DFT results

Measurements on unstrained SiC (P63mc) find a volume of 10.34 Å³/atom (diffraction). GFN1-xTB (tight binding) predicts that 2H-silicon carbide (uniaxially strained by +1.6% along [11̄00]) has an atomic volume of 11 Å^3/atom. DFT (r2SCAN) gives BaCuSn2 (Cmmm) an intensity reflection coefficient at 450 nm of 46 %, an intensity reflection coefficient at 550 nm of 46 %, an intensity reflection coefficient at 633 nm of 49 % and an intensity reflection coefficient at 650 nm of 50 %. DFT (r2SCAN) gives the (011̄5) surface plane of TiTaRe₂ (No. 166) a surface energy σ of 3.5 J m⁻². DFT (r2SCAN) gives the (101̄1) surface plane of CuGePSe (No. 160) (half a layer of Ge termination above P) a work function of 5.3 eV. DFT (r2SCAN) predicts that Rb₃NpTi₂O₈ (No. 164) has a ΔE_hull of 66 meV per atom, a cohesive energy of the solid of 5.64 eV per atom, a calculated density of 4.72 g cm⁻³ and a formation energy with SOC of -2.869 eV per atom. DFT (r2SCAN) predicts that Ta₂NbGa (No. 123) has an ωp of 4.15 eV, a √⟨v_F²⟩ of 5.30 ×10⁵ m/s, a ρλ of 16.3 ×10⁻¹⁶ Ω m², a min. plasma freq. of 3.85 eV, a maximum Drude plasma frequency of 4.69 eV and a ρ0λ along the best axis of 13.2 ×10⁻¹⁶ Ω m². DFT (r2SCAN) predicts that Sc₂InGa (No. 123) has an atomic volume of 20 Å^3/atom. DFT (r2SCAN) gives Y2MnFeSi2 (P-4m2) an Y 4d partial density of states at the Fermi level per eV per Y atom of 0.83, a Mn 3d partial density of states at the Fermi level per eV per Mn atom of 0.50, a Fe 3d partial density of states at the Fermi level per eV per Fe atom of 0.67 and a Si 3p partial density of states at the Fermi level per eV per Si atom of 0.16. r2SCAN+rVV10 predicts that C₁₈H₂₄N₂O₄Pd (No. 2) has an avg. Bader vol. (N) of 12.3 Å³, an avg. Bader vol. (H) of 6.1 Å³, an avg. Bader vol. (Pd) of 15.5 Å³, an avg. Bader vol. (C) of 9.7 Å³ and an avg. Bader vol. (O) of 16.0 Å³. r2SCAN shifted to the HSE06 gap gives Li₄ScPu₃Se₈ (No. 166) a static index of refraction (electronic only) of 2.59, a high-frequency relative permittivity of 6.69, an optical constant n at 589 nm of 2.93, a long-wavelength birefringence of 0.275, a refractive-index anisotropy at 589 nm of 0.375 and an E_onset (direct absorption, α = 1/μm) of 1.86 eV. r2SCAN+rVV10 gives Rb₃Tb₂DyTe₆ (No. 12) a Rb 4p orbital occupancy per atom of 6.0, an occupied Rb 4p band center relative to the valence band maximum of -11.20 eV, a Tb 5d orbital occupancy per atom of 1.8, a Dy 5d orbital occupancy per atom of 1.8, a Te 5s orbital occupancy per atom of 1.7 and an occupied Te 5s band center relative to the valence band maximum of -10.08 eV. In experiments on ZnO (P63mc), the band gap is 3.2 eV (300 K). DFT-LDA predicts that B1 zinc(II) oxide has a theoretical bandgap of 1.1 eV.